Ca2TiRh5Si2 (space group No. 127) by DFT-r2SCAN -> unscreened free-electron (Drude) plasma energy 3.50 eV, smallest principal value of unscreened ħω_p 2.36 eV, lowest-energy plasmon 13.22 eV, solar-weighted absorptance of an optically thick sample 47 %, visible transmittance T_vis at a film thickness of 10 nm 28 %, hyperbolic spectral bandwidth Δ(ħω) 0.00 eV
La4ZrN5 (space group No. 79) by DFT-r2SCAN -> volume per atom 17.2 A^3/atom
amorphous Co55B23Cr22 by DFT-r2SCAN (remark: a learned potential made the glass) -> ρ 7.699 g/cm³, mean number of nearest neighbours 12.12, average bond distance 2.426 Å, formation energy 0.089 eV per atom
Ca5CdNiSe7 (space group No. 160) by DFT-HSE06 -> computed smallest direct band-gap energy Eg,dir 2.22 eV
Co2ZrAl (space group Fm-3m) by DFT-r2SCAN -> average phonon frequency of the Co atoms 192 cm^-1, average phonon frequency of the Zr atoms 199 cm^-1, average phonon frequency of the Al atoms 287 cm^-1
Li2CoN (space group Immm) by DFT-PBEsol -> incompressibility 76 GPa
C10H18P2Sn (space group No. 15) by r2SCAN+rVV10 -> energy separation between the two highest valence bands 0.14 eV
CaMgPd2Ga2 (space group No. 164) by GAM (remark: doubtful: it relaxed to a cell whose proportions differ from the given one's by over 8%; without LO-TO splitting) -> top zone-centre optical mode 253 cm^-1
Ti4Cr9 (space group R-3m) by DFT-r2SCAN -> dNN(Cr–Cr) 2.30 Å, minimum titanium–chromium bond distance d_min 2.71 Å
LaHBrCl (space group No. 160) by r2SCAN+rVV10 -> Br 4p-band center vs. VBM (occupied states) -1.23 eV, Cl 3p orbital occupancy per atom 5.4, Cl 3p-band center vs. VBM (occupied states) -1.99 eV
Zr10Sn3Sb3 (space group P-62m) by DFT-r2SCAN -> Zr 4d orbital occupancy per atom 3.2, Zr 4d-band center vs. EF (occupied states) -1.98 eV, Sn 5s orbital occupancy per atom 1.3, Sn 5s-band center vs. EF (occupied states) -8.22 eV, Sn 5p orbital occupancy per atom 3.0, Sn 5p-band center vs. EF (occupied states) -2.95 eV
Y2CoIn (space group No. 123) by r2SCAN with spin–orbit coupling -> cobalt orbital moment m_orb for S ∥ c 0.058 Bohr magnetons, mL(Co) with spins along the a direction 0.064 Bohr magnetons, mL(In) with spins along the a direction -0.002 Bohr magnetons
antiperovskite Mn3PdN (space group No. 221) by DFT-r2SCAN -> heat of formation -0.55 eV per atom
Ni2Pd3Cu3 (space group Immm) by DFT-r2SCAN -> Fermi-level DOS projected onto Ni 3d orbitals (per eV per Ni atom) 1.58, Fermi-level DOS projected onto Pd 4d orbitals (per eV per Pd atom) 0.46, Fermi-level DOS projected onto Cu 3d orbitals (per eV per Cu atom) 0.20
CsY2InSe4 (space group P-6m2) by r2SCAN+rVV10 -> mh* (ab plane) 1.4 m0, mh* along c 0.38 m0
VRe2O9 (space group Cmc21) by r2SCAN+U+rVV10 -> T_ord (mean field) 27 K, θCW -26 K, magnon bandwidth W 14 meV, spin-wave velocity vsw (maximum) 12 km s⁻¹
h-yttrium indium oxide, vacancy on the In sublattice by DFT-HSE06 -> (−/2−) thermodynamic transition level above the valence band edge 1.74 eV, (−/2−) thermodynamic transition level below the conduction band edge 1.85 eV, (2−/3−) thermodynamic transition level above the valence band edge 2.04 eV, (2−/3−) thermodynamic transition level below the conduction band edge 1.55 eV
CsNb(PO4)2 (space group C2/m) by DFT-r2SCAN -> volume per atom 16.9 A^3/atom [measured: volume 16.70 Å³/atom (diffraction)]
amorphous Sb26Te74 by r2SCAN+rVV10 (remark: a learned potential made the glass) -> constant-volume specific heat (harmonic approximation, 500 K) 0.196 J g⁻¹ K⁻¹, constant-volume specific heat (harmonic approximation, 600 K) 0.197 J g⁻¹ K⁻¹
Zn2Ta2NF11 (space group No. 67) by DFT-HSE06 -> heat of formation -2.81 eV per atom
trigonal chromium sesquisulfide by DFT-r2SCAN -> conduction-band effective mass parallel to the ab plane 1.3 m0, electron effective mass along [001] 0.45 m0
NaVSe2 (space group No. 166) by r2SCAN with spin–orbit coupling -> mL(V) with spins along the a direction -0.037 Bohr magnetons, mL(Se) with spins along the a direction 0.004 Bohr magnetons
RaCoO2Br (space group Cmcm) by r2SCAN+U -> convex hull distance ΔE_hull 13 meV per atom, mass density 5.60 g/cm³, formation energy per atom including spin-orbit coupling -1.962 eV per atom
Au2CdGeS3Se (space group Cm) by SCAN+rVV10 -> harmonic average of the effective mass of holes over crystal directions 0.437 m0
Yb2P2O7 (space group No. 12) by DFT-r2SCAN -> principal EFG component Vzz at the P site 6.60 ×10²¹ V/m², quadrupole asymmetry parameter for phosphorus 0.10
MgCd2As2 (space group No. 164) by DFT-r2SCAN -> minimum cadmium–arsenic bond distance d_min 2.71 Å, minimum magnesium–arsenic bond distance d_min 2.90 Å
Pd3PtAu (space group No. 14) by DFT-r2SCAN -> ρλ product along the least favorable axis 13.2 ×10⁻¹⁶ Ω m², degree of transport spin polarisation 39 %
Tl3Mn2ScTe6 (space group No. 12) by r2SCAN+rVV10 -> volume per atom 29.3 A^3/atom
BaFe(AsO4)2 (space group No. 5) by r2SCAN+U -> computed bandgap 1.03 eV
SrMg9Al3 (space group C2/m) by DFT-r2SCAN -> C_abs/V of a small sphere in water (400–700 nm) 8.7 μm²/μm³, C_abs/V of a small sphere in water (700–1350 nm) 2.2 μm²/μm³
ZrCoSn (space group No. 189) by PET-OMat-S (machine-learned potential) -> heat of formation -0.48 eV per atom
gamma′-TiCo3, +2.4% uniaxial strain parallel to [111] by DFT (LDA) -> magnetic moment 0.06 μ_B/atom